DFT results

cubic Laves phase HfNi<sub>2</sub> by r²SCAN → calculated band-gap energy 0.0 eV
Mo in Im-3m, -1.6% biaxial strain in the (001) plane by spline MEAM (force field) → cell volume per atom 16 Å³ per atom; vs observed: unstrained Mo (Im-3m): volume 15.59 Å³/atom (diffraction)
3C-silicon carbide in F-43m, -1% [110] uniaxial strain by PBEsol → softest optical mode frequency at q = 0 (negative if unstable) 788.2 cm⁻¹
LiBeSb in F-43m by r²SCAN → Fröhlich α<sub>e</sub> 0.23, electron Fröhlich polaron binding energy E<sub>pol</sub> 9.2 meV, hole Fröhlich coupling constant α 0.20, binding energy of the large hole polaron 8.3 meV, optical dielectric constant entering the Fröhlich polaron model 11.50, total (electronic + ionic) dielectric constant used for polaron modeling 14.7